Computed values

R-3c Ga2O3(10-11) on Pnma SrCaGe(100) was studied in r2SCAN+rVV10 with HSE06 band edges, where its valence band discontinuity ΔEv (positive if higher in Ga2O3) equals -3.87 eV and its conduction band discontinuity ΔEc (positive if higher in Ga2O3) equals -0.0911 eV.
Ti3SnO8 (space group P2) (at 300 K) was studied in DFT (r2SCAN), where its 100 × F_cubic/F_harmonic at classical thermal displacements equals 14, its Γ_4ph as a percentage of Γ_total for heat-carrying phonons equals 5 and its coherence contribution to lattice thermal conductivity in percent equals 8.
The (001) surface of weberite-type La3TaO7 (space group Cmcm) (ending in 2 O over LaTa, from the bulk band edges) was studied in DFT (r2SCAN), where its surface electron affinity equals 2.1 eV.
Ca2PdSn2 (space group C2/m) was studied in DFT (r2SCAN) (remark: metallic, and in good metals electrons carry most of the heat), where its Pugh ratio (K/G) equals 1.99, its longitudinal sound velocity vL equals 4.19 km s⁻¹, its transverse sound velocity equals 2.30 km s⁻¹, its average speed of sound equals 2.56 km s⁻¹, its Debye temperature equals 258 K and its amorphous limit of the lattice thermal conductivity equals 0.56 W/(m K).
I4/mmm K2MgH4(001) on F-43m InP(110) was studied in r2SCAN+rVV10, where its ideal work of separation equals 0.529 J m⁻², its closest atomic contact across the interface equals 1.82 Å and its interface dipole potential step ΔV equals -3.16 eV.
Within DFT (r2SCAN), In5GaAs4Sb2 (space group Pmm2) is found to have an atomic volume of 30 Å3/atom.
Electrons in Ag2CdSiS4 (space group Pmn2_1) was studied in r2SCAN + SOC, where its S at carrier concentration 1e+18 cm⁻³ and T = 900 K equals -449 μV K⁻¹, its S at carrier concentration 1e+19 cm⁻³ and T = 900 K equals -256 μV K⁻¹ and its S at carrier concentration 1e+20 cm⁻³ and T = 900 K equals -99 μV K⁻¹.
Ba4AgCuO6 (space group Cmcm) (at 600 K) was studied in DFT (r2SCAN), where its intragrain lattice thermal conductivity along a for a grain size of 100 nm equals 1.6 W/(m K), its b-axis κph within one 100 nm crystallite equals 1.4 W/(m K) and its κL along c in a single 100 nm grain equals 1.4 W/(m K).
Within r2SCAN+rVV10 with HSE06 band edges, an aluminum vacancy defect in ordered Ga0.25Al0.75Sb (space group P-43m) (in the growth that favours it most) is found to have an E_f(q = +1, EF = E_VBM) of 2.55 eV, an E_f(q = 0, EF = E_VBM) of 2.75 eV, an E_f(q = -1, EF = E_VBM) of 3.04 eV, an E_f(q = -2, EF = E_VBM) of 3.60 eV and an E_f(q = -3, EF = E_VBM) of 4.42 eV.
A complex of a titanium-on-magnesium substitution and a lithium-on-magnesium substitution in MgO (magnesium oxide) (space group Fm-3m) was studied in DFT (r2SCAN), where its ΔE relative to the closest pair (lowest found, q = +1, d = 4.21 Å) equals 0.10 eV.
SrMgCu (space group C2/m) was studied in DFT (r2SCAN), where its shear modulus of elasticity equals 12.0 GPa, its Young's modulus (Y) equals 31.7 GPa, its lateral contraction ratio ν equals 0.32, its ρ equals 3.58 g/cm^3, its hydrostatic bulk modulus equals 29.8 GPa and its universal anisotropy index (5G_V/GR + KV/KR − 6) equals 4.2.
A neutral Sn vacancy in Na9Ni5Sn5O19 (space group P1) (Sn-rich) was studied in r2SCAN+U, where its ΔEf equals 1.5 eV.
ZnGeN2 (zinc germanium nitride) (space group P2_1/c) was studied in DFT (r2SCAN), where its shear modulus of elasticity equals 80.6 GPa, its Young's modulus (Y) equals 209 GPa, its lateral contraction ratio ν equals 0.29, its ρ equals 5.77 g/cm^3, its hydrostatic bulk modulus equals 167 GPa and its universal anisotropy index (5G_V/GR + KV/KR − 6) equals 0.14.
shannonite (dilead oxycarbonate) was studied in DFT (r2SCAN), where its max. polar LO freq. equals 1503 1/cm.
Within r2SCAN+rVV10 with HSE06 band edges, a selenium-on-antimony antisite defect in ordered Sb2Se1.5S1.5 (space group Pmc2_1) (site 2b at 0.5 0.21 0.62, in the growth that favours it most) is found to have an E_f(q = +1, EF = E_VBM) of 0.12 eV, an E_f(q = 0, EF = E_VBM) of 1.03 eV and an E_f(q = -1, EF = E_VBM) of 1.68 eV.
the monolayer h-BN/Ru (0001) interface was studied in r2SCAN+rVV10, where its energy per unit area to separate the interface into unrelaxed slabs equals 0.446 J m⁻², its interface distance d equals 3.379 Å, its work function Φ of the contact equals 5.067 eV and its vacuum-level shift ΔE_vac upon sheet adsorption equals -1.020 eV.
Within DFT (r2SCAN), InTiSe2 (space group R-3m) is found to have a reflectance (λ = 450 nm) of 29 %, a reflectance (λ = 550 nm) of 51 %, a reflectance (λ = 633 nm) of 55 % and a reflectance (λ = 650 nm) of 55 %.
Within DFT (r2SCAN), 2H-gallium phosphide is found to have a shortest Ga–P distance of 2.36 Å.
K3InBi2 (space group Ibam) was studied in r2SCAN + SOC, where its r2SCAN band gap with spin-orbit coupling equals 0.18 eV.
C12H12CdI2N6 (space group P-1) was studied in r2SCAN+rVV10, where its energy above hull (E_hull) equals 249 meV atom⁻¹, its E_coh equals 4.68 eV/atom, its ρ equals 2.58 g/cm^3 and its formation energy per atom including spin-orbit coupling equals -0.022 eV/atom.
ReP2H8Br6 (space group Fm-3m) was studied in hybrid DFT (HSE06), where its computed direct gap Eg^dir equals 2.91 eV.
Rh3Co3Ru2 (space group P2/m) was studied in SevenNet-0 (machine-learned potential), where its ΔHf equals 0.1 eV/atom.
Within DFT (r2SCAN), CaNiCuP2 (space group I-4m2) is found to have an electric field gradient (EFG) Vzz at calcium nuclei of -0.46 ×10²¹ V/m², a calcium electric field gradient (EFG) asymmetry parameter of 0.00, a magnitude of e²qQ/h at the Ca site of 0.451 MHz, a highest Ca NQR frequency of 0.097 MHz, an electric field gradient (EFG) Vzz at nickel nuclei of 1.03 ×10²¹ V/m² and a nickel electric field gradient (EFG) asymmetry parameter of 0.00.
Within DFT (r2SCAN), C15 lanthanum dialuminide is found to have an atomic volume of 22 Å3/atom.
In experiments on In2S3 (R-3c), the volume is 21.83 Å³/atom (diffraction). Within r2SCAN+rVV10, corundum-type indium sulfide is found to have an atomic volume of 22 Å3/atom.
Within DFT (r2SCAN), HfTi2Ga2 (space group P4/mbm) is found to have a maximum sphere-projected spin moment of 0.70 μB.
Within r2SCAN+rVV10, IrS4 (space group P2_1/c) is found to have a stiffness matrix element C11 of 46.8 GPa, a stiffness matrix element C12 of 29.1 GPa, a stiffness matrix element C13 of 42.9 GPa, a stiffness matrix element C22 of 164 GPa, a stiffness matrix element C23 of 44.6 GPa and a stiffness matrix element C33 of 108 GPa.
Within hybrid DFT (HSE06), RbCl2F (space group P4/mmm) is found to have a lowest zone-centre optic mode frequency (negative when imaginary) of 57.89 1/cm.
Ge in place of Ga or In at the interface of In0.5Ga0.5As on InP(001) (1.43×10¹⁴ per cm²) was studied in hybrid DFT (HSE06), where its E_seg (relative to bulk InP) equals -0.19 eV, its E_seg (relative to bulk In0.5Ga0.5As) equals 0.02 eV and its site-energy difference ΔE (In0.5Ga0.5As interior − InP interior) equals -0.21 eV.
Within r2SCAN+rVV10, a TiN (100)/WSe2 (0001) junction is found to have a closest atomic contact across the interface of 2.98 Å and an interface dipole potential step ΔV of -1.23 eV.
Within DFT (r2SCAN), a random alloy of Ga1.917Gd0.083O3 (space group C2/m) is found to have an atomic volume of 11 Å3/atom.
Within r2SCAN+rVV10 with HSE06 band edges, a tellurium vacancy defect in ordered Mg0.75Zn0.25Te (space group P-43m) is found to have a number of unpaired spins in charge state +2 of 0.00, a number of unpaired spins in charge state 0 of 0.00, a number of unpaired spins in charge state -1 of 1 and a number of unpaired spins in charge state -2 of 0.00.